hexagonal Al₂Ir₃Sr (P6/mmm, #191)
functional: DFT-r2SCAN
ρλ figure of merit along the worst transport axis: 20.0 ×10⁻¹⁶ Ω m²

monoclinic Bi₄As₂Se₃S (Cm, #8)
functional: DFT-PBEsol
formation enthalpy: -0.23 eV/atom

orthorhombic InAgCu (Ima2, #46)
functional: DFT-r2SCAN
EFG V_zz (In): -10.0 ×10²¹ V/m²
EFG asymmetry parameter η at the In site: 0.39
unsigned quadrupole coupling constant (QCC) of In: 187 MHz
highest In NQR frequency: 30.8 MHz

trigonal Mn₂AgTl₃Cl₈ (P3̄m1, #164)
functional: r2SCAN+U+rVV10
electron occupation of the 6s subshell per thallium atom: 2.0
occupied Tl 6s band center relative to the valence band maximum: -3.98 eV
electron occupation of the 6p subshell per thallium atom: 0.7
electron occupation of the 4d subshell per silver atom: 9.9
occupied Ag 4d band center relative to the valence band maximum: -1.96 eV
electron occupation of the 3d subshell per manganese atom: 5.2

K3TmY2S6 (C2/m)
functional: r2SCAN+rVV10
electron effective mass along a: 0.51 m_0
b-axis electron effective mass: 0.51 m_0
effective electron mass along c*: 0.72 m_0

Ga(010) on YF3(010) (β-YF3 structure)
functional: r2SCAN+rVV10
remark: this method failed a lab check: a work of adhesion's change between two substrates
interfacial cleavage energy: 0.23 J/m²
interfacial work of adhesion (bounded above by 2γ of the metal): 0.23 J/m²

rhombohedral IrNi₂MgO₆ (R3, #146)
functional: r2SCAN+U
N_v at room temperature: 3e+20 cm^-3
VB1–VB2 splitting in the spin channel of the VBM: 0.00 eV
energy offset to the valence-band maximum of the other spin channel: 0.22 eV

tetragonal NiFe₂Mn (I4/mmm, #139)
functional: DFT-r2SCAN
absorptive part of the interband relative permittivity at 0.5 eV: 21
absorptive part of the interband relative permittivity at 0.75 eV: 24
absorptive part of the interband relative permittivity at 1 eV: 26
absorptive part of the interband relative permittivity at 1.25 eV: 34
absorptive part of the interband relative permittivity at 1.5 eV: 35
absorptive part of the interband relative permittivity at 2 eV: 28

Ba3Pt2Sn4 (C2/m)
functional: DFT-r2SCAN
electronic density of states N(E_F) with SO coupling: 0.56 per eV per atom

orthorhombic Cr₂VSi (Ama2, #40)
functional: DFT-r2SCAN
ħω_p: 3.20 eV
square root of the mean-square Fermi velocity: 2.89 ×10⁵ m/s
figure of merit ρ_0λ: 14.7 ×10⁻¹⁶ Ω m²
minimum plasma frequency: 2.71 eV
maximum plasma energy ħω_p: 3.88 eV
figure of merit ρλ along the optimal transport axis: 10.2 ×10⁻¹⁶ Ω m²

monoclinic Mg₂BaSi₂O₇ (C2/c, #15)
functional: r2SCAN, at 300 K with vibrations
r2SCAN volume at room temperature including vibrational effects: 13.37 A^3/atom
lab value: volume 13.19 Å³/atom (diffraction)

Cd2Sn2AsSb3 (C2), -1.5% uniaxial strain along [100]
functional: DFT-PBEsol
remark: without LO-TO splitting
top zone-centre optical mode: 208 cm-1

O3-type sodium thiochromite (R3̄m, #166), at a temperature of 600 K
functional: DFT-r2SCAN
50% thermal conductivity accumulation frequency at 100 nm grain size: 117 cm-1
90% thermal conductivity accumulation frequency at 100 nm grain size: 254 cm-1

amorphous Zr44Ge37Hf19 oxide
functional: r2SCAN with HSE06's shift
remark: a learned potential made the glass
calculated optical band gap E_g from the Tauc plot: 5.250 eV
index of refraction (n) for 633 nm light: 1.997

CaMgGa2 (P4/mmm), Sn substituting for Ga, 1 in 16
functional: DFT-r2SCAN
density of electronic states g(E) within roughly 0.4 eV on either side of the Fermi level: 0.315 states/eV per atom

orthorhombic RhZrSc₂ (Imm2, #44)
functional: DFT-r2SCAN
color coordinate L*: 78
CIELAB a*: -1
CIELAB b*: 6
CIELAB chroma C*: 6